DFT results

* Ca2CdTe5Zn2 (#119): AM05+U reciprocal of the direction-averaged inverse hole effective mass 0.490 m0
* SnO2 (tin(IV) oxide) (#154): GGA-PBEsol volume 16.7 Å³/atom; vs lab value: SnO2 (P42/mnm): volume 11.92 Å³/atom (diffraction)
* Cl6In2LaTl (#146): r2SCAN+rVV10 shifted to the HSE06 gap direct-transition absorption onset at α = 1 × 10⁴ cm⁻¹ 3.93 eV, computed offset of the absorption onset above the band gap 0.18 eV, direct-transition absorption onset at α = 10 × 10⁴ cm⁻¹ 4.00 eV, direct optical absorption coefficient α at λ = 589 nm 0.00 per μm, ideal solar cell efficiency for a 0.5 μm thick absorber with direct absorption only 0.1 %
* Pb(111)/YVO4(110): r2SCAN+rVV10 interlayer distance at the interface 2.68 Å
* GaMg4Pd5 (#123): r2SCAN meta-GGA DOS at EF 0.37 per eV per atom
* Cd5OS4 (#119): r2SCAN meta-GGA ρ 5.07 g/cm³, energy above the lowest-energy combination of other phases 48 meV atom⁻¹, crystal binding energy relative to isolated atoms 2.85 eV atom⁻¹
* C2Cr2Sr (#139): DFT-LDA volume 13.4 Å³/atom
* Cd3MgSe4 (#215): r2SCAN+rVV10 B0 53 GPa
* Mg0.75Zn0.25Se (#186), randomly substituted solid solution: r2SCAN+rVV10 mean first-shell distance R for Mg–Se pairs 2.56 Å, mean first-shell distance R for Zn–Se pairs 2.47 Å
* Cu5Te4 (#156): r2SCAN meta-GGA ρ 6.70 g/cm³, energy above the lowest-energy combination of other phases 77 meV atom⁻¹, crystal binding energy relative to isolated atoms 3.18 eV atom⁻¹, electronic density of states at the Fermi level N(EF) 0.25 per eV per atom
* Fe2Mg2Na2O24S3Se3 (#146): r2SCAN+U Fe 3d orbital occupancy per atom 5.6, barycentre of the filled part of the Fe 3d band referenced to the valence band edge Ev -5.93 eV, Se 4p orbital occupancy per atom 1.4, barycentre of the filled part of the Se 4p band referenced to the valence band edge Ev -5.60 eV, S 3p orbital occupancy per atom 1.2, barycentre of the filled part of the S 3p band referenced to the valence band edge Ev -6.16 eV
* cubic V3Sn(100)/tetragonal SnO2(100) stack: r2SCAN+rVV10 shortest film–substrate distance 1.75 Å, interfacial dipole energy -2.34 eV
* CuLaMgSn2 (#119): r2SCAN meta-GGA imaginary part of the interband dielectric function at 0.5 eV 37, imaginary part of the interband dielectric function at 0.75 eV 25, imaginary part of the interband dielectric function at 1 eV 20, imaginary part of the interband dielectric function at 1.25 eV 21, imaginary part of the interband dielectric function at 1.5 eV 18, imaginary part of the interband dielectric function at 2 eV 22
* LuGa31O48 (R3): B3LYP computed band gap in the presence of spin-orbit coupling 4.62 eV, ρ 6.43 g/cm³, energy above the lowest-energy combination of other phases 75 meV atom⁻¹
* CrSbSe3 (chromium antimony triselenide) (#62): r2SCAN+rVV10 shifted to the HSE06 gap static index of refraction (electronic only) 3.55, ion-clamped dielectric constant 12.6, index of refraction at 589 nm 4.57, optical anisotropy Δn in the long-wavelength limit 0.173, 589 nm birefringence 0.232, direct-transition absorption onset at α = 1 × 10⁴ cm⁻¹ 1.64 eV
* In2Sr3 (#15): r2SCAN meta-GGA Vzz(In) 6.27 ×10²¹ V/m², ηQ(In) 0.75, modulus of the indium nuclear quadrupole coupling e²Qq/h 117 MHz, highest ν_NQR(In) 18.6 MHz
* Pd5Si2Sr (#71): r2SCAN meta-GGA lightness in the CIE L*a*b* color space 80, CIELAB red-green coordinate a* -1, yellowness (b*) 4, C* 4
* ZrS2 monolayer/Mo(110): r2SCAN+rVV10 with HSE06 band edges (remark: the sheet didn't stay whole; this method failed a lab check: a barrier's change between two contacts, against spectra) barrier height ΦBn 0.642 eV, barrier height ΦBp 1.344 eV
* BiMn2O6P (#62): r2SCAN+U one-dimensional r.m.s. amplitude of vibration of bismuth atoms at 298 K 0.085 Å, one-dimensional r.m.s. amplitude of vibration of manganese atoms at 298 K 0.091 Å, one-dimensional r.m.s. amplitude of vibration of phosphorus atoms at 298 K 0.081 Å, one-dimensional r.m.s. amplitude of vibration of oxygen atoms at 298 K 0.114 Å
* CuNiO2 (#12), +1% biaxial strain in the (001) plane, other dimensions held: DFT-LDA total magnetic moment per atom 0.24 Bohr magnetons per atom
* BaCu2S4Th (#12), (10-1) slab: r2SCAN meta-GGA specific surface energy 0.39 J m-2
* NiSbSn (#216): sX-LDA volume 19.9 Å³/atom
* tetragonal yttrium digermanate: r2SCAN meta-GGA average on-site IFC (Y) 239 N/m, average on-site IFC (Ge) 578 N/m, average on-site IFC (O) 250 N/m
* Ag2In2S3Te (#5): r2SCAN+rVV10 computed minimum direct energy gap 0.73 eV, computed band gap in the presence of spin-orbit coupling 0.70 eV
* La3S6Sb (#36), Mg(La) center, site 8b at 0.19 0.4 0.08, in the growth that favours it most: r2SCAN+rVV10 with HSE06 band edges (remark: further charges may be stable) defect formation enthalpy with the Fermi energy at midgap 0.66 eV
* LaTaO4 (lanthanum orthotantalate) (#125): HSE06 with spin-orbit coupling where it matters, at 300 K conduction-band DOS effective mass from HSE06 1.41 m0
* Al2Ba3P4 (#62), (111) slab: r2SCAN meta-GGA specific surface energy 0.66 J m-2
* B2Ru5TiZr2 (#127): r2SCAN meta-GGA ΔEf -0.73 eV atom⁻¹
* F-43m InP(110) on Im-3 IrAs3(110): r2SCAN+rVV10 with HSE06 band edges Ev(InP) - Ev(IrAs3) -1.42 eV, Ec(InP) - Ec(IrAs3) -0.77 eV
* In6S3Se2Te (#156), -1% uniaxial strain along [11-20]: PET-OMat-S+D3(BJ) (machine-learned potential) strain energy per atom 0.534 meV atom⁻¹, uniaxial stress (+ tensile, − compressive) -0.582 GPa
* non-crystalline Si29.7Y8.4O41.5N20.4: r2SCAN+rVV10 (remark: a learned potential made the glass) mass density 3.301 g/cm³, Young's modulus 123.281 GPa, average coordination number of the cations 4.526, bond length (mean) 1.880 Å, ΔEf -2.468 eV atom⁻¹
* CoCuLa2Mg (#123): mBEEF electronic DOS in a window of about ±0.2 eV centered on the Fermi energy 0.639 states/eV per atom